LaIrSi3 (I4mm): theory against experiment

Lattice constant c: calculated: DFT-PBE 9.894 Å; DFT (r2SCAN) 9.871 Å; DFT-PBEsol 9.817 Å | lab: 9.838 Å (diffraction)
Heat capacity at 300 K: calculated: DFT-PBEsol 114 J/(K mol LaIrSi3); PET-OMAD-S (machine-learned potential) 115.5 J/(K mol LaIrSi3); PBEsol, quasi-harmonic to first order, at constant pressure 114.5 J/(K mol LaIrSi3); PBEsol, quasi-harmonic to first order, at constant pressure, with the electrons' part, if any 114.5 J/(K mol LaIrSi3) | lab: 106 J/(mol K) (heat capacity, BaNiSn3-type tetragonal, ceramic, 300 K, relaxation calorimetry)
Lattice constant a: calculated: DFT-PBE 4.299 Å; DFT-PBEsol 4.256 Å; DFT (r2SCAN) 4.287 Å | lab: 4.278 Å (BaNiSn3-type tetragonal, 300 K, powder neutron diffraction); 4.282 Å (diffraction)
Superconducting temperature: calculated: isotropic Eliashberg theory in r²SCAN 0.6 K; anisotropic Eliashberg theory in r²SCAN 0.8 K | lab: 0.72 K (from the heat capacity's jump, on a polycrystal)
Volume: calculated: AM05 17.66 Å³/atom; optB86b-vdW+U 18.15 Å³/atom; PW91 18.34 Å³/atom; OFR2 17.95 Å³/atom; optB88-vdW 18.62 Å³/atom; PET-OMAD-S (machine-learned potential) 17.67 Å³/atom; hybrid DFT (HSE06) 17.94 Å³/atom; r²SCAN+SOC 18.12 Å³/atom; DFT-PBEsol 17.78 Å³/atom; DFT (LDA) 17.52 Å³/atom; DFT (r2SCAN) 18.15 Å³/atom; SevenNet-0 (machine-learned potential) 18.37 Å³/atom; RPBE 18.58 Å³/atom; DFT-PBE 18.29 Å³/atom | lab: 18.04 Å³/atom (diffraction); 17.99 Å³/atom (diffraction)
Debye temperature: calculated: DFT (r2SCAN) 389 K; DFT-PBEsol 385.2 K; PET-OMAD-S (machine-learned potential) 336.2 K | lab: 385 K (BaNiSn3-type tetragonal, ceramic, calorimetric, low-temperature heat capacity fit)